rhombohedral Ca4Mg3In in #166; DFT (r2SCAN); reflectance at a wavelength of 450 nm: 58 %; reflectance at a wavelength of 550 nm: 63 %; reflectance at a wavelength of 633 nm: 61 %; reflectance at a wavelength of 650 nm: 60 %
monoclinic Ca2Ti2SnO8 in #12; DFT (r2SCAN) (remark: without LO-TO splitting); ω_max(Γ): 682 cm⁻¹
tetragonal Ti2RuCu in #123, 99Ru Mössbauer resonance; DFT (r2SCAN); Ru isomer shift relative to Ru metal: 0.11 mm/s; quadrupolar coupling constant at the Ru nucleus: 0.16 mm/s; electric field gradient V_zz at Ru: 2.07 ×10²¹ V/m²; η of the EFG at Ru: 0.00
Cd3HgS4 in R3m; optB86b-vdW; computed E_g (direct): 0.422 eV
trigonal Cs3BiV2O8 in #164; DFT (r2SCAN); computed VBM–CBM gap: 3.8 eV
tetragonal AlB4P4Sb in #82; PET-OMat-S (machine-learned potential); lowest optical phonon frequency at Γ (imaginary shown as negative): 187.8 cm⁻¹; average lattice thermal conductivity at 300 K: 65.68 W/mK; κ_ph(300 K) perpendicular to the c axis: 65.31 W/mK; c-axis lattice thermal conductivity at 300 K: 66.43 W/mK; average κ_L at 300 K (isotopically pure): 68.92 W/mK
orthorhombic KCa4(BO3)3 in #40, O vacancy defect, crystallographic site 4b, atomic coordinates (0.25, 0.03, 0.59); r2SCAN with HSE06 band edges (remark: further charges may be stable); ε(2+/0) − E_v: 3.71 eV; E_c − ε(2+/0): 2.78 eV; ε(0/−) − E_v: 5.83 eV; E_c − ε(0/−): 0.66 eV; ε(−/2−) − E_v: 6.08 eV; E_c − ε(−/2−): 0.40 eV
orthorhombic Mg2Pt3Au3 in #47; DFT (r2SCAN); absorptive part ε_2 of the interband dielectric function averaged from 800 to 2500 nm: 31
tetragonal ordered Cd0.75Zn0.25Te in #121; r2SCAN + SOC; undoped Seebeck coefficient at 600 K: -614 μV/K; undoped Seebeck coefficient at 900 K: -399 μV/K
tetragonal TiVBi in #139; r2SCAN+rVV10 (remark: elastically unstable); theoretical density: 7.87 g/cm3
rhombohedral Sc2SnN in #166; DFT (r2SCAN); K_0: 116 GPa
monoclinic MnFePd3 in #12; DFT (r2SCAN); highest spin moment in any atom-centred sphere: 4.07 μB
orthorhombic Mg3TiAu4 in #47; DFT (r2SCAN); Ti 3d partial density of states at the Fermi level per eV per Ti atom: 1.17; Au 5d partial density of states at the Fermi level per eV per Au atom: 0.064
rhombohedral CaIrO3 in #148; DFT (r2SCAN); d ln μ/d ln V of the magnetic moment μ: 0.14; bulk modulus under hydrostatic loading: 147 GPa; vs experiment: CaIrO3 (Cmcm): bulk modulus 181 GPa (single crystal, single-crystal compression to 8 GPa)
CsCl-type CsBr in #221; hybrid DFT (HSE06) (remark: without LO-TO splitting); ω_max(Γ): 59 cm⁻¹; vs experiment: highest zone-centre phonon 76.39 cm⁻¹ (measured phonon dispersion)
monoclinic Cu2ZrTe2S in #12; hybrid DFT (HSE06); computed E_g (direct): 1.00 eV; computed E_g^SOC: 0.70 eV; computed smallest direct gap including spin–orbit coupling (SOC): 0.94 eV